Computed values

- Cs2KScBi2 (space group Ibam): r2SCAN+rVV10 theoretical min. direct gap (incl. SOC) 1.03 eV
- Ba4LaPu3O12 (space group C2/m, monoclinic): r2SCAN+U formation energy -3.33 eV per atom
- 3R-LaCuO2: MACE-MPA-0 (machine-learned potential) volume per atom 18.4 A^3/atom; vs lab value: volume = 18.10 Å³/atom (diffraction)
- MgPd2Sb2 (space group Pmmn, orthorhombic): DFT (r2SCAN) occupation n_4d per Pd atom 9.5, occupied Pd 4d band centre relative to EF -3.62 eV, occupation n_5s per Sb atom 1.7, occupied Sb 5s band centre relative to EF -9.66 eV, occupation n_5p per Sb atom 3.5, occupied Sb 5p band centre relative to EF -3.81 eV
- Ag5Al, slab cut parallel to the (11-20) plane, ~9 Å thick ({110} of the parent cubic lattice), outermost Ag replaced by Au: DFT (PBEsol) (remark: doubtful) density of electronic states g(E) within roughly 0.2 eV on either side of the Fermi level 0.377 states/eV per atom
- Ga11S16 (space group P-4m2, tetragonal), (001) slab: DFT (r2SCAN) work function φ 4.57 eV
- KCoO2 (space group I-42d, tetragonal): r2SCAN+U elastic tensor component C11 139 GPa, elastic tensor component C12 41.3 GPa, elastic tensor component C13 45.2 GPa, elastic tensor component C33 62.2 GPa, elastic tensor component C44 33.4 GPa, elastic tensor component C66 17.1 GPa
- HfCuZn (space group P-6m2, hexagonal), (11-20) slab, 10.7 Å thick layer: DFT (r2SCAN) γ_surf 1.93 J/m²
- Ca2Pt3AuGe4 (space group P-4m2, tetragonal): DFT (r2SCAN) Fermi-level density of states g(EF) in the presence of SOC 0.36 per eV per atom
- GeSb4S7 (space group P2_1/m, monoclinic), electron carriers: r2SCAN + SOC S at carrier concentration 1e+18 cm⁻³ and T = 300 K -445 μV/K, S at carrier concentration 1e+19 cm⁻³ and T = 300 K -254 μV/K, S at carrier concentration 1e+20 cm⁻³ and T = 300 K -94 μV/K, S at carrier concentration 1e+21 cm⁻³ and T = 300 K -30 μV/K
- BaSrPt (space group I4mm, tetragonal): hybrid DFT (HSE06) lowest Γ-point phonon frequency excluding acoustic modes (imaginary reported as negative) 38.99 cm^-1
- La2CuGaSe5 (space group Cmc21), La on Ga's site, in the growth that favours it most: r2SCAN+rVV10 with HSE06 band edges E_form at the VBM (q = +1) 1.18 eV, E_form at the VBM (q = 0) 1.21 eV
- CsSi(P2O7)F (space group P21), As on Si's site: r2SCAN with HSE06 band edges (remark: further charges may be stable) trap level Et − Ev (−/0) 3.46 eV, trap depth Ec − Et (−/0) 3.81 eV
- Ag2InGaTe2Se2 (space group C2, monoclinic), (11-1) slab, outermost layer Te, subsurface Ga, from the bulk band edges: r2SCAN+rVV10 surface ionization energy 5.45 eV
- BaSb2B2O7 (space group R32): DFT (r2SCAN) (remark: without LO-TO splitting) ω_max(Γ) 1010 cm^-1
- MgHg3STe3 (space group R3m, rhombohedral): SevenNet-0 (machine-learned potential) volume per atom 33.9 A^3/atom
- Cs2TaSBr5 (space group I4mm): r2SCAN+rVV10 Pugh's ductility index (B/G) 1.86, longitudinal elastic wave velocity (vl) 2.35 km s⁻¹, speed of sound (transverse waves) 1.31 km s⁻¹, Debye velocity 1.46 km s⁻¹, T_Debye 135 K, minimum lattice thermal conductivity 0.27 W/m·K
- C21H28Cl6O3 (space group P1, triclinic): r2SCAN+rVV10 effective mass of electrons along the crystallographic a axis 4.1 m0, conduction-band effective mass at 5° from the c axis 6.2 m0
- Ti3C2Si MAX phase, point defect B_C, 1 out of 16: DFT (r2SCAN) density of electronic states g(E) within roughly 0.4 eV on either side of the Fermi level 0.291 states/eV per atom
- Mg7S2Se2Te3 (space group R3m, rhombohedral), -0.75% (11-20) biaxial strain: PET-OMAD-S (machine-learned potential) strain energy Es 0.627 meV/atom, mean biaxial stress (tension positive) -0.489 GPa
- R3m CsGeI3(11-20) on P21/c As2Se3(010): r2SCAN+rVV10 work of separation W_sep 0.185 J/m², smallest cross-interface atomic separation 3.54 angstrom, interface dipole potential -0.0229 eV
- SrCaPd2In4 (space group Amm2, orthorhombic): DFT (r2SCAN) bulk modulus B0 60 GPa
- ZnSiP2 (space group P-4m2, tetragonal): DFT (r2SCAN) G 59 GPa, modulus of elasticity in tension 146 GPa
- Sr2Zr3O8 (space group C2/m, monoclinic), point defect H_i, Δμ at the growth limit of lowest defect ΔHf: r2SCAN with HSE06 band edges defect formation energy with EF halfway between the VBM and CBM 0.28 eV